First-principles data

[r2SCAN+DMFT at 600 K with a fixed double counting] TiNiPt6 (P4/mmm): magnetic-ion contribution to the states at the poorer edge of the DMFT gap (0 if there is no gap or a wide band sets it) = 0.00 %, electronic heat capacity coefficient by DMFT = 23.44 mJ/(mol K²)
[PBEsol+DMFT at 600 K with a fixed double counting] CoNb3S6 (P6_322): magnetic-ion contribution to the states at the poorer edge of the DMFT gap (0 if there is no gap or a wide band sets it) = 0.00 %, electronic heat capacity coefficient by DMFT = 53.1 mJ/(mol K²)
[r2SCAN+DMFT at 600 K with a fixed double counting] MnTiN (P4/nmm), double counting: fixed, bands: r2scan, kelvin: 600: magnetic-ion contribution to the states at the poorer edge of the DMFT gap (0 if there is no gap or a wide band sets it) = 0.00 %, electronic heat capacity coefficient by DMFT = 9.9 mJ/(mol K²)
[r2SCAN+DMFT at 600 K with a fixed double counting] Ta2Cr2C3 (R-3m), double counting: fixed, bands: r2scan, kelvin: 600: magnetic-ion contribution to the states at the poorer edge of the DMFT gap (0 if there is no gap or a wide band sets it) = 0.00 %, electronic heat capacity coefficient by DMFT = 13.3 mJ/(mol K²)
[PBEsol+DMFT at 600 K with a fixed double counting] LiMg2VNi2 (I41/amd), double counting: fixed, bands: pbesol, kelvin: 600: magnetic-ion contribution to the states at the poorer edge of the DMFT gap (0 if there is no gap or a wide band sets it) = 0.00 %, electronic heat capacity coefficient by DMFT = 16.8 mJ/(mol K²)
[PBEsol+DMFT at 600 K with a fixed double counting] NiPdSi2 (P2_1/m): magnetic-ion contribution to the states at the poorer edge of the DMFT gap (0 if there is no gap or a wide band sets it) = 0.00 %, electronic heat capacity coefficient by DMFT = 3.32 mJ/(mol K²)
[r2SCAN+DMFT at 600 K with a fixed double counting] Zr2Ir (I4/mcm): magnetic-ion contribution to the states at the poorer edge of the DMFT gap (0 if there is no gap or a wide band sets it) = 0.00 %, electronic heat capacity coefficient by DMFT = 7.47 mJ/(mol K²) [observed: Sommerfeld coefficient = 17.4 mJ/(mol K²) (by heat capacity, on a polycrystal)]
[PBEsol+DMFT at 600 K with a fixed double counting] Ti3Ge (I-4): magnetic-ion contribution to the states at the poorer edge of the DMFT gap (0 if there is no gap or a wide band sets it) = 0.00 %, electronic heat capacity coefficient by DMFT = 14.24 mJ/(mol K²)
[PBEsol+DMFT at 600 K with a fixed double counting] Fe5Si3 (P63/mcm): magnetic-ion contribution to the states at the poorer edge of the DMFT gap (0 if there is no gap or a wide band sets it) = 0.00 %, electronic heat capacity coefficient by DMFT = 110.4 mJ/(mol K²)
[PBEsol+DMFT at 600 K with a fixed double counting] Ni2Pt3 (Immm), double counting: fixed, bands: pbesol, kelvin: 600: magnetic-ion contribution to the states at the poorer edge of the DMFT gap (0 if there is no gap or a wide band sets it) = 0.00 %, electronic heat capacity coefficient by DMFT = 37.5 mJ/(mol K²)
[r2SCAN+DMFT at 600 K with a fixed double counting] Ni3Zn22 (C2/m): magnetic-ion contribution to the states at the poorer edge of the DMFT gap (0 if there is no gap or a wide band sets it) = 0.00 %, electronic heat capacity coefficient by DMFT = 12.07 mJ/(mol K²)
[PBEsol+DMFT at 600 K with a fixed double counting] CoGa2 (P4/mmm): magnetic-ion contribution to the states at the poorer edge of the DMFT gap (0 if there is no gap or a wide band sets it) = 0.00 %, electronic heat capacity coefficient by DMFT = 4.77 mJ/(mol K²)